First-principles data

LDA gives tetragonal SiSe2 in I-42d, #122 a ΔH_f of -0.38 eV per atom. Experimentally, SiSe2 (Ibam) has a formation enthalpy of -0.61 eV/atom (298 K, thermochemical tables).
r²SCAN predicts that Tc3P in I-42m has a G of 99.1 GPa, a Young's modulus of elasticity of 265 GPa, a transverse contraction ratio of 0.34, a D_calc of 9.95 g/cm³, a bulk modulus −V(∂P/∂V) of 272 GPa and a universal anisotropic index of 0.23.
r²SCAN gives the (321) face of tetragonal RuZr3 in I-42m, #121 a surface energy of 1.80 J/m2.
GGA-PBEsol gives tetragonal Al4Rh5W in P4/mmm, #123 a V/N of 13.4 Å³ per atom.
r²SCAN+rVV10 gives the neutral point defect W_Se (site 3 of 3) in monoclinic VW3S5Se3 in Pm, #6 (relative to the pure elements, supercell of 24 atoms) an energy of formation of 4.35 eV.
r²SCAN gives orthorhombic Eu4Ge3Si in Pmm2, #25 an ω_p of 2.32 eV, an rms electron group velocity at E_F of 2.73 ×10⁵ m/s, a figure of merit ρ_0λ of 28.9 ×10⁻¹⁶ Ω m², a smallest principal plasma frequency of 1.66 eV, a largest principal value of ω_p of 2.85 eV and a resistivity–mean free path product along the best axis of 19.3 ×10⁻¹⁶ Ω m².
r²SCAN gives orthorhombic AgYSe2 in P2_12_12_1, #19 an energy above the convex hull of 10 meV/atom, a cohesive energy (E_coh) of 4.44 eV per atom and a D_calc of 5.91 g/cm³. Measurements on it find a density of 5.79 g/cm³ (orthorhombic, AgErSe2 type, X-ray density).
GGA-PBEsol gives cubic Bi3Cu4In4Sb in P-43m, #215 a V/N of 22.8 Å³ per atom.
r²SCAN with spin–orbit coupling predicts that trigonal CaCs3Ge2Br9 in P-3m1, #164 has a spin-orbit-induced spin splitting in the valence band of 0.00 meV, a valence-band spin-splitting constant of 0.00 eV Å, a conduction-band spin splitting of 0.00 meV and a coefficient α of the linear-in-k spin splitting in the conduction band of 0.00 eV Å.
r²SCAN gives orthorhombic Sn2CeS4 in Cmcm, #63 a Ce-site μ_spin magnitude (incl. SOC) of 0.84 Bohr magnetons.
r²SCAN predicts that rhombohedral Mg8LaCa3 in R3m, #160 has a ρλ figure of merit along the worst transport axis of 24.3 ×10⁻¹⁶ Ω m².
r²SCAN+U gives triclinic MgMo2O10P2 in P-1, #2 a ratio of bulk to shear moduli (K/G) of 1.57, a longitudinal speed of sound of 7.06 km/s, a shear-wave speed c_s of 4.15 km/s, an average sound velocity of 4.60 km/s, a Debye temperature T_D of 598 K and a κ_ph,min of 1.6 W m-1 K-1.